Calculated properties

CaY₃Pt₄ in No. 6
functional: r2SCAN
bare intraband plasma frequency ħω_p: 3.55 eV
lowest principal unscreened plasma frequency: 3.07 eV
energy of the lowest-lying plasmon: 10.90 eV
solar-weighted absorptance of an optically thick sample: 46 %
T_vis of a 10 nm film: 31 %
hyperbolic bandwidth: 0.00 eV

ordered BeGeAs₁.₅P₀.₅ in No. 5
functional: r2SCAN + spin-orbit coupling
remark: The undoped crystal's own electrons and holes change the coefficient by 10 μV/K or more up to 10¹⁸ per cm³ at 900 K, and the second set's often at heavier doping and lower temperature too. Those values hang on the gap, and on giving electrons and holes the same relaxation time. r2SCAN usually makes a gap too narrow. HSE06 gives these bands a gap of 1.24 eV
electrical conductivity per relaxation time σ/τ of the undoped material in its most conductive direction at 600 K: 0.0013 ×10¹⁸ per Ω m s
electrical conductivity per relaxation time σ/τ of the undoped material in its most conductive direction at 900 K: 0.043 ×10¹⁸ per Ω m s
relaxation-time-normalized conductivity at 600 K (undoped, second-highest principal value): 0.0012 ×10¹⁸ per Ω m s
relaxation-time-normalized conductivity at 900 K (undoped, second-highest principal value): 0.038 ×10¹⁸ per Ω m s
smallest principal value of intrinsic σ/τ at 600 K: 0.00069 ×10¹⁸ per Ω m s
smallest principal value of intrinsic σ/τ at 900 K: 0.024 ×10¹⁸ per Ω m s

ordered Mg₀.₂₅Cd₀.₇₅S₀.₅Se₀.₅ in No. 160
functional: HISS
theoretical smallest direct gap: 1.716 eV

CrRh₃ in No. 59
functional: r2SCAN
electric field gradient Vzz at Cr: 0.21 ×10²¹ V/m²
asymmetry parameter of the electric field gradient at Cr: 0.73
unsigned quadrupole coupling constant (QCC) of Cr: 0.759 MHz
Cr NQR frequency ν_NQR (highest line): 0.412 MHz

enargite-type Cu₃PSe₄, substitutional Pd on the Cu site (site 1 of 2), 1/12 substitution
functional: r2SCAN
energy of substitution: 0.62 eV

V₂W in No. 69
functional: PBEsol
density of electronic states g(E) within roughly 0.4 eV on either side of the Fermi level: 1.164 states/eV per atom

Zr₄GaN₂ in No. 63
functional: r2SCAN
Zr 4d PDOS at EF (states/eV/Zr atom): 0.50
Ga 4s PDOS at EF (states/eV/Ga atom): 0.006
Ga 4p PDOS at EF (states/eV/Ga atom): 0.16
N 2p PDOS at EF (states/eV/N atom): 0.054

Sc₄MgRhGa₂ in No. 166
functional: r2SCAN
shear modulus: 40.9 GPa
modulus of elasticity in tension: 106 GPa
Poisson coefficient: 0.29
theoretical density: 4.89 g/cm³
inverse volume compressibility: 84.9 GPa
A^U: 0.80

YCu₄Si₂ in No. 65
functional: r2SCAN
4d orbital population per Y atom (occupied states): 2.3
occupied Y 4d band centre relative to EF: -2.84 eV
3d orbital population per Cu atom (occupied states): 9.7
occupied Cu 3d band centre relative to EF: -3.51 eV
3p orbital population per Si atom (occupied states): 3.3
occupied Si 3p band centre relative to EF: -3.87 eV

ordered RbBr₀.₅I₀.₅ in No. 166
functional: HSE06
theoretical smallest direct gap: 4.761 eV

Ba₄Sr₃Au in No. 123
functional: r2SCAN
heat of formation: -0.20 eV/atom

La₂Co₃Ga in No. 69
functional: r2SCAN
heat of formation: -0.11 eV/atom

Ti4ZrN4 in I4/m, -4.5% biaxial strain in the (001) plane
functional: r2SCAN
mean atomic volume: 10.5 Å³/atom

Nb₈Ag₃Pd in No. 12
functional: r2SCAN
density of electronic states g(E) within roughly 0.4 eV on either side of the Fermi level: 0.629 states/eV per atom
frequency of the highest optical mode at Γ in the computed cell: 246.1 cm⁻¹
alloy formation enthalpy from the Fmmm parent compounds Nb₂Pd and Nb₂Ag: -1.555 meV atom⁻¹

TiN(001) in contact with Ta₂O₅(111)
functional: r2SCAN+rVV10
remark: this method failed a lab check: a work of adhesion's change between two substrates
work of interfacial separation per unit area: 1.34 J m-2
Wad (capped at 2γ_metal): 1.34 J m-2
contact angle θ: 104 degrees

CaSn₂ in No. 164, uniaxial strain ε = +4.5% along [11-20]
functional: optPBE-vdW
E(ε) − E(0): 5.730 meV atom⁻¹
uniaxial stress (tension positive): 1.165 GPa

CaLaIr4 in F-43m
functional: r2SCAN
compression modulus: 184 GPa

W₃B₂ in No. 71
functional: r2SCAN
imaginary part of the interband dielectric function at 0.5 eV: 64
imaginary part of the interband dielectric function at 0.75 eV: 58
imaginary part of the interband dielectric function at 1 eV: 46
imaginary part of the interband dielectric function at 1.25 eV: 31
imaginary part of the interband dielectric function at 1.5 eV: 27
imaginary part of the interband dielectric function at 2 eV: 27

ScCrPt₄Ga₂ in No. 123
functional: r2SCAN
remark: metallic, and in good metals electrons carry most of the heat
bulk/shear modulus ratio: 2.87
vl: 4.43 km s⁻¹
sound velocity vT (shear mode): 2.16 km s⁻¹
Debye sound velocity vD: 2.43 km s⁻¹
Debye temperature TD: 292 K
theoretical minimum κL: 0.79 W/(m K)

Sc₃Pt₂Si₄ in No. 12
functional: r2SCAN
mean atoms-in-molecules (AIM) charge on Sc: 1.61 e
mean atoms-in-molecules (AIM) charge on Pt: -2.05 e
mean atoms-in-molecules (AIM) charge on Si: -0.18 e

Cs₂LiFe(CN)₆ in No. 225
functional: r2SCAN and HSE06
ν of the strongest IR band: 322 cm⁻¹
integrated intensity of the strongest infrared absorption band: 901 km/mol
total IR intensity: 1986 km/mol
highest polar LO phonon frequency: 2173 cm⁻¹

CuGa₄AlTe₈ in No. 111, uniaxial strain ε = +3% along [001]
functional: HSE06
onset energy of strong light absorption (abs. coeff. 10/μm): 2.516 eV
589 nm reflectivity: 27.78 %
index of refraction at 589 nm: 3.203
absorption index k at 589 nm: 0.272
index of refraction at 193 nm: 1.814
absorption index k at 193 nm: 2.423

B2 YRh in Pm-3m
functional: r2SCAN+rVV10
mean atomic volume: 19.7 Å³/atom
measured: volume = 19.77 Å³/atom (diffraction)

SrCa2LaRh in P4/mmm
functional: r2SCAN
heat of formation: -0.30 eV/atom

ω-Ta in P6/mmm
functional: HSE06
wavenumber of the lowest-lying optical phonon at the Brillouin zone centre (negative if imaginary): -90.66 cm⁻¹

NaScS2 in R-3m
functional: r2SCAN
hole effective mass in the ab plane: 0.52 m_e
hole mass parallel to the c-axis: 5.6 m_e

Sc₈InS₄(100) surface in No. 87
functional: r2SCAN
work function: 3.30 eV

ZrNbFe in No. 38
functional: r2SCAN
largest on-site spin moment (sphere-integrated): 2.55 μ_B

Ba2Sr2As2O in I4/mmm
functional: r2SCAN+rVV10
mean Ba Bader volume: 30.2 Å³
mean Sr Bader volume: 18.4 Å³
mean As Bader volume: 45.8 Å³
mean O Bader volume: 16.0 Å³

a-Al₅₀N₅₀, substitutional P on the Al site, mean value for the sites sampled
functional: HSE06
remark: this method failed its lab check in oxides; a learned potential made the glass; only 3 of 6 sites gave a value
effective correlation energy U for charge state 0: 1.61 eV

Rb₂PdBr₃F in No. 38
functional: r2SCAN+rVV10 shifted to the HSE06 gap
refractive index in the long-wavelength limit: 1.81
optical dielectric constant: 3.27
index of refraction at 589 nm: 1.87
optical birefringence (λ → ∞): 0.291
birefringence at 589 nm: 0.362
absorption threshold for vertical transitions at α = 1 μm⁻¹: 3.24 eV

Ho₂SiO₄Se in No. 57
functional: r2SCAN
optical dielectric constant: 4.77
ionic part of the relative permittivity: 13.9
real part of the refractive index: 2.18
birefringence: 0.027
reflectance R (hν < Eg): 0.138
electronic dipole polarizability: 14.7 Å³ per formula unit